## Ni4RhCu7 (space group P-1)
DFT-r2SCAN results
free-carrier plasma frequency: 2.57 eV
rms band velocity at the Fermi level: 2.11 ×10⁵ m/s
ρλ: 19.1 ×10⁻¹⁶ Ω m²
ωp,min: 2.10 eV
maximum plasma energy ħω_p: 2.82 eV
ρλ product along the best axis: 16.3 ×10⁻¹⁶ Ω m²

## CsSnMoF6 (space group No. 74)
r2SCAN+U results
mean atomic spin moment of molybdenum including its induced spin density: 3 μ_B

## Ag2BeSiSe4 (space group No. 82)
DFT-r2SCAN results
energy above the hull (EAH): 17 meV atom⁻¹
cohesive energy Ec: 3.52 eV atom⁻¹
volumetric mass density: 5.29 g/cm³

## Ba2CuO2Se (space group No. 123), temperature: 300 K
DFT-r2SCAN results
intragranular κ_lat along the a axis (grain size 100 nm): 4.0 W/(m·K)
lattice thermal conductivity κL of an individual 100 nm crystallite along the b axis: 4.0 W/(m·K)
c-axis lattice thermal conductivity of a single 100 nm grain: 1.7 W/(m·K)

## CsFeF3 (space group No. 15)
r2SCAN+U results
electron density-of-states effective mass: 7.3 m_e
effective density of states at the conduction band edge at 300 K: 5e+20 cm⁻³
gap to the next-higher conduction band in the same spin channel: 0.00 eV
energy separation to the opposite-spin conduction band minimum: 0.10 eV
hole DOS effective mass: 17 m_e
effective density of states for holes at T = 300 K: 1.8e+21 cm⁻³

## Sc4AgAl3 (space group Pmmm), (010) surface, ending in Sc2Al2 over Sc2AgAl
DFT-r2SCAN results
workfunction: 4.0 eV

## SrAu2GeSe4 (space group No. 23), conduction electrons
r2SCAN+SOC results
remark: The undoped crystal's own electrons and holes change the coefficient by 10 μV/K or more up to 10¹⁸ per cm³ at 900 K, and the second set's often at heavier doping and lower temperature too. Those values hang on the gap, and on giving electrons and holes the same relaxation time. r2SCAN usually makes a gap too narrow. HSE06 gives these bands a gap of 1.11 eV
thermoelectric power at 600 K and a carrier density of 1e+18 cm⁻³: -520 μV/K
thermoelectric power at 600 K and a carrier density of 1e+19 cm⁻³: -328 μV/K
thermoelectric power at 600 K and a carrier density of 1e+20 cm⁻³: -156 μV/K
thermoelectric power at 600 K and a carrier density of 1e+21 cm⁻³: -73 μV/K

## Mg3RuRh2Ga3 (space group No. 189)
DFT-r2SCAN results
EFG tensor eigenvalue Vzz for Mg: -0.87 ×10²¹ V/m²
quadrupole asymmetry parameter for magnesium: 0.32
size of the Mg NMR quadrupolar coupling CQ: 4.20 MHz
highest-frequency Mg NQR line: 1.24 MHz
EFG tensor eigenvalue Vzz for Ru: -5.35 ×10²¹ V/m²
quadrupole asymmetry parameter for ruthenium: 0.00

## ScSi–InGaAs2(001) interface
r2SCAN with HSE06 band edges results
remark: this method failed a lab check: a barrier's change between two contacts on one III–V crystal; this method failed a lab check: a barrier's change between two nitrides or other such compounds on Si or Ge
φBn: -0.41 eV
φBp: 0.93 eV

## La5RuIn (space group No. 123)
DFT-r2SCAN results
ε″ (interband, 0.5 eV): 85
ε″ (interband, 0.75 eV): 50
ε″ (interband, 1 eV): 38
ε″ (interband, 1.25 eV): 36
ε″ (interband, 1.5 eV): 28
ε″ (interband, 2 eV): 20

## AgLiCdO2 (space group No. 156), in the unit cell of NaLiCdO2
WC results
calculated band-gap energy: 0.0 eV

## Na2MgPaS4 (space group No. 10)
DFT-HSE06 results
calculated band-gap energy: 1.5 eV

## LaNbO3(TeO3) (space group No. 2)
DFT-r2SCAN results
static relative permittivity: 18

## junction between β-(AlxGa1−x)2O3 (x = 0.125) and β-Al0.25In0.25Ga1.5O3 on β-Al0.25Ga1.75O3(010)
a dielectric-dependent hybrid+SOC results
barrier height for electrons going from β-Al0.25Ga1.75O3 to β-Al0.25In0.25Ga1.5O3: -0.254 eV
calculated band gap Eg of β-Al0.25Ga1.75O3: 5.310 eV
calculated band gap Eg of β-Al0.25In0.25Ga1.5O3: 5.039 eV

## wurtzite MgTe, +1.8% shear, axes [1-100] and [11-20]
DFT (LDA) results
calculated band-gap energy: 2.1 eV
experiment: unstrained MgTe (β, wurtzite, P63mc): band gap = 3.49 eV (direct)

## a-Hf0.54Al0.46O0.708N0.708
r2SCAN+rVV10 results
remark: a learned potential made the glass; this method failed its lab check; its conductivities tend to be low
Allen–Feldman thermal conductivity κAF at T = 100 K: 0.348 W/(m·K)
Allen–Feldman thermal conductivity κAF at T = 150 K: 0.500 W/(m·K)
Allen–Feldman thermal conductivity κAF at T = 200 K: 0.624 W/(m·K)
Allen–Feldman thermal conductivity κAF at T = 250 K: 0.720 W/(m·K)
Allen–Feldman thermal conductivity κAF at T = 400 K: 0.885 W/(m·K)
Allen–Feldman thermal conductivity κAF at T = 500 K: 0.939 W/(m·K)

## C15H18ClNO4S (space group No. 4)
r2SCAN+rVV10 shifted to the HSE06 gap results
refractive index (589 nm, 15° from c): 1.62
index of refraction at 11° to the a-axis for a wavelength of 589 nm: 1.70
index of refraction along b at a wavelength of 589 nm: 1.78

## Ba2SrUO6 (space group P21/c)
DFT-r2SCAN results
formation energy from the elements: -3.3 eV atom⁻¹
experiment: Ba2SrUO6 (perovskite type): formation enthalpy = -3257.3 kJ/mol (298.15 K, solution calorimetry)

## Ti5Ru6In (space group No. 71)
DFT-r2SCAN results
density of states at the Fermi level: 0.26 per eV per atom

## LiPdAl2 (space group No. 225)
DFT-HSE06 results
mean atomic volume: 14 Å3/atom
experiment: volume = 13.81 Å³/atom (diffraction)

## RbK3Cu2P2 (space group No. 6)
r2SCAN+rVV10 results
average electron effective mass: 0.42 m_e

## film of BeTe(100) on PrN(100)
r2SCAN+rVV10 with HSE06 band edges results
remark: 4f levels left out
barrier height for holes going from BeTe to PrN: 0.452 eV
barrier height for electrons going from PrN to BeTe: 2.42 eV

## Pr5C2Br8 (space group P-1)
r2SCAN+rVV10 results
me* (15° from [110]): 1.6 m_e
effective mass mn* for electrons 18° away from the a axis: 1.8 m_e
electron effective mass in a direction tilted 2 degrees from the perpendicular to the ab plane: 49 m_e

## CrRu3Al2 (space group No. 65)
DFT-r2SCAN results
net spin moment: 0.2 μ_B/atom

## Cs2NaYSb2 (space group Ibam), at 300 K
r2SCAN+rVV10 results
κL: 1.2 W/(m·K)
phonon thermal conductivity of the isotopically pure crystal: 1.2 W/(m·K)
lattice contribution to the thermal conductivity with 100 nm grains: 0.85 W/(m·K)
lattice heat diffusivity: 1.2 mm²/s
ρc_v: 0.98 MJ/(m³ K)
Cv-weighted anharmonic phonon linewidth as % of frequency: 2.3

## Sn4SbTe3 (space group No. 139)
r2SCAN+rVV10 results
bulk modulus K: 49 GPa

## ThCr2Si2-type BaPd2As2, pressurized to 3 GPa
DFT-PBEsol results
lowest optical phonon frequency at Γ (imaginary shown as negative): 30.47 1/cm

## Au2GeO3 (space group No. 9)
DFT-r2SCAN results
volumetric mass density: 9.288 g/cm³
average nearest-neighbor distance: 1.837 Å
a-axis length: 6.782 Å
b-axis length: 11.12 Å
length of lattice vector c: 5.318 Å
angle between the a and c axes of the conventional cell: 113.5 deg

## ordered InAs0.5P0.5 (space group No. 115), C_{As}, in the growth environment that most promotes this defect
r2SCAN+rVV10 with HSE06 band edges results
defect formation energy of the 0 charge state for EF at the valence band edge: 2.94 eV
defect formation energy of the -1 charge state for EF at the valence band edge: 2.96 eV

## GaCrTeO6 (space group No. 102)
r2SCAN+U and HSE06 results
clamped-ion dielectric permittivity ε(∞): 4.24
ionic dielectric constant ε_ion: 6.68
refractive index n: 2.06
Δn: 0.131
R (below Eg): 0.120
electronic polarizability: 11.6 Å³ per formula unit

## NbCuGaAl (space group Pmmm)
DFT-r2SCAN results
size of the Cu NMR quadrupolar coupling CQ: 24.7 MHz
highest-frequency Cu NQR line: 12.5 MHz
EFG tensor eigenvalue Vzz for Ga: 8.73 ×10²¹ V/m²
quadrupole asymmetry parameter for gallium: 0.19
size of the Ga NMR quadrupolar coupling CQ: 36.1 MHz
highest-frequency Ga NQR line: 18.2 MHz

## Bi2Se (space group No. 164)
r2SCAN+rVV10 results
mean atomic volume: 32 Å3/atom